* Mn1 O6 Te1 Zn2 (C2/c): r²SCAN+U shifted to the HSE06 gap n∞ 1.94, electronic contribution to the dielectric constant 3.75, optical constant n at 589 nm 2.00, long-wavelength birefringence 0.055, optical anisotropy Δn (589 nm) 0.070, E_onset (direct absorption, α = 1/μm) 3.07 eV
* ThCr2Si2-type BaPd2As2: r²SCAN+DMFT at 600 K with a fixed double counting magnetic-ion contribution to the states at the poorer edge of the DMFT gap (0 if there is no gap or a wide band sets it) 0.00 %
* Mg1 O8 S2 Sr1 (R-3), N on the O site (3-fold site), on 1 of 24 sublattice sites: HSE06 cell length a 4.825 angstrom, cell length c 21.61 angstrom, mean distance between the dopant and the closest atom 1.568 angstrom, change in average atomic volume 0.878 %
* SrZnAs2 (Pnma): r²SCAN zinc 3d occupation number per atom 10, occupied Zn 3d band center relative to the Fermi level -7.95 eV, arsenic 4s occupation number per atom 1.8, occupied As 4s band center relative to the Fermi level -10.86 eV, arsenic 4p occupation number per atom 4.3, occupied As 4p band center relative to the Fermi level -2.86 eV
* Cu1 Pt14 Ta1 (P4/mmm), Al on the Pt site (site 5 of 5), 3.57% Al-doped: HSE12 density of states within about 0.4 eV of the Fermi energy 0.555 states/eV per atom
* KTaB2O6 (Pmn21): r²SCAN + spin-orbit coupling spin-orbit-induced spin splitting in the valence band 0.00 meV, linear spin-splitting coefficient for holes 0.06 eV Å, conduction-band spin splitting 41 meV, conduction-band spin-splitting coefficient α 0.29 eV Å
* La2Fe3Co (R-3m): r²SCAN real part of the dielectric function at 633 nm -2.3, optical dielectric constant (imaginary part, 633 nm) 25
* S1 Te1 Th2 (P6_3/mmc): r²SCAN+rVV10 mass density 9.47 g cm⁻³, crystal binding energy relative to isolated atoms 6.21 eV atom⁻¹, density of states at the Fermi energy 0.868 per eV per atom
* Co1 Ru3 (Pmmn): r²SCAN maximum spin moment within an atomic sphere 1.49 μB
* CaNiGa5 (P4/mmm): r²SCAN real part of the dielectric function at 633 nm -9.9, optical dielectric constant (imaginary part, 633 nm) 29
* Sr2PdPt4Sn3 (P-4m2): r²SCAN ⟨V_Bader⟩(Sr) 18.6 Å³, ⟨V_Bader⟩(Pd) 20.2 Å³, ⟨V_Bader⟩(Pt) 25.8 Å³, ⟨V_Bader⟩(Sn) 20.5 Å³
* NaCl-type lanthanum monoarsenide: r²SCAN + spin-orbit coupling (remark: The undoped crystal's own electrons and holes change the coefficient by 10 μV/K or more up to 10¹⁹ per cm³ at 300 K, up to 10²⁰ at 600 K and up to 10²⁰ at 900 K, and the second set's often at heavier doping and lower temperature too. Those values, of which some even have their sign reversed, hang on the overlap, and on giving electrons and holes the same relaxation time. r2SCAN can close a real gap. HSE06 gives these bands no gap) undoped conductivity σ divided by scattering time τ at 300 K 3.5 ×10¹⁸ per Ω m s, undoped conductivity σ divided by scattering time τ at 600 K 7.2 ×10¹⁸ per Ω m s, undoped conductivity σ divided by scattering time τ at 900 K 12 ×10¹⁸ per Ω m s
* Mo1 Ni1 Rh1 (P6_3/mmc), cell parameters taken from TaRhNi: HSE06 (remark: doubtful; without LO-TO splitting) highest phonon wavenumber at q = 0 (without LO–TO splitting) 241 cm-1
* Ag2Hg2CdTe4 (I-42m): r²SCAN+rVV10 average volume per atom 29.2 A^3/atom
* CaO2 (Cmcm): r²SCAN electron DOS effective mass 1.8 m0, Nc at 300 K 6.1e+19 cm⁻³, ΔE to next CB 0.82 eV, hole mass 1.6 m0, mh* (DOS) 3.1 m0, 300 K effective density of valence-band states NV 1.4e+20 cm⁻³
* Fm-3m PbS(110) on P63/m Ba4Ta2O9(10-10): r²SCAN+rVV10 work of separation (WoS) 0.773 J/m2, shortest interatomic distance across the interface 2.51 angstrom, interfacial dipole energy 2.18 eV
* N3 W1 Y1 (C2/c), N vacancy defect, 8f site, fractional coordinates 0.13, 0.24, 0.15: HSE06 (remark: further charges may be stable) charge-state transition level (+2/+1) referenced to the VBM 0.93 eV, charge-state transition level (+2/+1) under the CBM 2.45 eV, charge-state transition level (+1/0) referenced to the VBM 2.62 eV, charge-state transition level (+1/0) under the CBM 0.75 eV
* Al1 Cu1 Mg2 Se4 (I-42m): SOGGA average electron effective mass 0.15 m0
* Li2S (110)/perovskite CaSnO3 (001): r²SCAN+rVV10 work of separation (WoS) 1.32 J/m2, shortest interatomic distance across the interface 1.75 angstrom, interfacial dipole energy -0.589 eV
* SiO2 (Ia-3d): r²SCAN0 calculated direct band gap 8.71 eV, mass density 1.96 g cm⁻³, E_hull (compound itself excluded from the hull) 19 meV/atom; vs lab value: SiO2 (P42/mnm): optical gap = 8.75 eV (single crystal, 290 K, optical absorption threshold); SiO2 (α tridymite, C2/c): density = 2270 kg/m³
* Bi7 Nb3 O18 (P1), Cl on the O site, Wyck. 1a, frac. coords. 0.12 0.5 0.43, most defect-favoring growth limit: r²SCAN with HSE06 band edges (remark: further charges may be stable) formation energy for EF in the middle of the band gap 1.60 eV
* BaMg3(CO3)4 (R32), K on Ba's site, in the growth that favours it most: r²SCAN with HSE06 band edges (remark: further charges may be stable) E_form at the VBM (q = -1) 1.75 eV
* Y0.25Lu0.75NiO3 (P2_1/c), random mixed crystal: r²SCAN+U mixing energy per atom (ΔE_mix) 1.2 meV/atom, alloy interaction parameter 0.033 eV per shared site, net spin moment ms 0.20 μ_B/atom, mass density 8.33 g cm⁻³, relative volume deviation from Vegard's law 0.0 %
* Os2 Re1 (Cmcm), neutral Os vacancy defect: r²SCAN change in net spin moment caused by a single vacancy 0.00 μB
* Bi1 In2 Sb1 (P2_1/m): PBEsol (remark: doubtful) density of states within about 0.2 eV of the Fermi energy 0.307 states/eV per atom
* Cs1 Cu2 Te6 Y3 (C2/m): HSE06 enthalpy of formation -1.31 eV atom⁻¹
* Ca4 La1 Sr1 (P4/mmm): r²SCAN DOS at EF 0.92 per eV per atom
* La5 Sn13 (Immm): r²SCAN PDOS(EF) of lanthanum 5d orbitals per eV per atom of La 0.43, PDOS(EF) of lanthanum 4f orbitals per eV per atom of La 0.077, PDOS(EF) of tin 5s orbitals per eV per atom of Sn 0.030, PDOS(EF) of tin 5p orbitals per eV per atom of Sn 0.28
* Ir7 Mg4 P6 (Im-3m): r²SCAN enthalpy of formation -0.71 eV atom⁻¹
* In2 S2 Te1 (I4_1md): HSE06 calculated direct band gap 2.51 eV
* K3 Np1 S6 Sr2 (C2/m): r²SCAN+rVV10 average electron effective mass 5.60 m0
* Nb5GeB2 (I4/mcm): r²SCAN mean interband ε″ (800–2500 nm) 38